With DFT-HSE06, we obtain for Cs2As4O7 (space group Pmma, orthorhombic) a calculated minimum direct band gap of 4.12 eV.
Calculations on ordered K0.5Li2.5Sb (space group R-3m, rhombohedral) with DFT-HSE06 yield a calculated minimum direct band gap of 1.58 eV.
Calculations on GeI3 (space group R-3, rhombohedral) with DFT-HSE06 yield a calculated minimum direct band gap of 0.54 eV.
Calculations on Cu2OCl2 (space group Fddd, orthorhombic) with DFT-r2SCAN yield a calculated minimum direct band gap of 1.08 eV.
Calculations on Fe2BaO4 (space group I-4, tetragonal) with DFT-PBE yield a calculated minimum direct band gap of 1.44 eV.
Calculations on CeCs2Cl6 (space group P-3m1, trigonal) with DFT-HSE06 yield a calculated minimum direct band gap of 3.21 eV.
With r²SCAN+rVV10, we obtain for ZrAgCsSe3 (space group Cmcm, orthorhombic) a calculated minimum direct band gap of 0.64 eV.
Calculations on ZnSn2Cl6 (space group C2) with DFT-HSE06 yield a calculated minimum direct band gap of 4.47 eV.
Calculations on ordered Na0.5Li0.5SbO3 (space group C2/m, monoclinic) with DFT-HSE06 yield a calculated minimum direct band gap of 4.99 eV, a theoretical density of 4.46 g/cm³ and a formation energy with respect to competing phases of 45 meV/atom.
Calculations on Ho2O3 (space group C2/m) with DFT-HSE06 (remark: 4f levels left out) yield a calculated minimum direct band gap of 5.91 eV. Measurements on Ho2O3 (Ia-3) find a band gap of 5.3 eV.
With DFT-HSE06, we obtain for kesterite ZnCu2GeS4 a calculated minimum direct band gap of 1.95 eV. In experiments on it, the band gap is 2.25 eV (single crystal, spectroscopic ellipsometry at room temperature).
With DFT-HSE06, we obtain for RbGeBrCl2 (space group Pna21, orthorhombic) a calculated minimum direct band gap of 3.89 eV.
Calculations on cubic Cu2S with DFT-HSE06 yield a calculated minimum direct band gap of 0.34 eV. In experiments on Cu2S (γ (chalcocite), P21/c), the smallest direct gap is 1.7 eV (film, 300 K, transmission and reflection).
With DFT-HSE06, we obtain for In2O5P (space group P-1, triclinic) a calculated minimum direct band gap of 3.60 eV.
Calculations on BiSbBr2 (space group C2/m, monoclinic) with DFT-HSE06 yield a calculated minimum direct band gap of 1.04 eV.
Calculations on CuSrSi2O6 (space group I4/m, tetragonal) with DFT-r2SCAN yield a calculated minimum direct band gap of 2.01 eV.
Calculations on vacancy-ordered double perovskite SnCs2Br6 with DFT-HSE06 yield a calculated minimum direct band gap of 2.36 eV.
Calculations on Li2B2O3F2 (space group P21, monoclinic) with DFT-r2SCAN yield a calculated minimum direct band gap of 7.64 eV.
With DFT-r2SCAN, we obtain for KTaN2 (space group I-42d) a calculated minimum direct band gap of 3.07 eV. As measured, KTaN2 (Pbca) has a band gap of 2.5 eV (powder, diffuse reflectance).
With DFT-HSE06, we obtain for CdCaP8 (space group P1, triclinic) a calculated minimum direct band gap of 1.44 eV.
Calculations on CdCu2SiSe4 (space group I-42m, tetragonal) with HSEsol yield a calculated minimum direct band gap of 1.55 eV, a theoretical density of 5.53 g/cm³ and a formation energy with respect to competing phases of -22 meV/atom.
With r²SCAN+rVV10, we obtain for In2HSe3Cl (space group Cm, monoclinic) a calculated minimum direct band gap of 1.28 eV.
With DFT-HSE06, we obtain for Ga2CsOF5 (space group I41md, tetragonal) a calculated minimum direct band gap of 5.14 eV, a theoretical density of 4.84 g/cm³ and a formation energy with respect to competing phases of 37 meV/atom.
With DFT-HSE06, we obtain for Pd2SeI2 (space group I41/amd, tetragonal) a calculated minimum direct band gap of 1.81 eV.
Calculations on CuRbSe (space group P63/mmc, hexagonal) with DFT-HSE06 yield a calculated minimum direct band gap of 1.33 eV.
Calculations on NaAl2Se3I (space group Cm) with DFT-HSE06 yield a calculated minimum direct band gap of 3.28 eV.
With DFT-HSE06, we obtain for Be2Al2O5 (space group C2221) a calculated minimum direct band gap of 8.11 eV.
Calculations on Cs3ZnICl4 (space group I4/mcm) with DFT-HSE06 yield a calculated minimum direct band gap of 5.04 eV.
With HSEsol, we obtain for InCdKAs2 (space group I-4m2, tetragonal) a calculated minimum direct band gap of 0.49 eV, a theoretical density of 5.08 g/cm³ and a formation energy with respect to competing phases of 61 meV/atom.
With DFT-HSE06, we obtain for Cs3SbS4 (space group Cmc21) a calculated minimum direct band gap of 3.50 eV.
Calculations on SrBrCl (space group P4/nmm, tetragonal) with DFT-HSE06 yield a calculated minimum direct band gap of 5.69 eV.
Calculations on ThCs2Cl6 (space group P-3m1, trigonal) with DFT-HSE06 yield a calculated minimum direct band gap of 6.34 eV and a calculated Eg (with SOC) of 6.29 eV.